compound; symmetry; case; functional; remark; result; experiment
BaSr2Te3; P-3m1; -; r²SCAN and r²SCAN+rVV10; -; "high-frequency relative permittivity 5.40; lattice contribution to the static dielectric constant 5.15; index of refraction 2.32; linear birefringence 0.004; reflectance in the transparent region below the gap 0.159; αel 33.2 Å³ per formula unit"; -
awaruite (FeNi3); -; (111) face, FeNi3 termination above FeNi3; r²SCAN; -; specific surface energy 2.26 J/m^2; -
amorphous Al0.9Ba0.1O1.45 on monolayer MoSe2; -; -; r²SCAN with hybrid band edges; "a learned potential made the glass; this method failed its lab check"; "conduction band offset (insulator relative to the semiconductor) 2.26 eV; valence band offset (hole barrier) 3.121 eV"; -
Eu2O2(SO4); C2/c; -; vdW-DF-cx; -; cell volume per atom 12.4 Å^3/atom; volume = 12.36 Å³/atom (diffraction)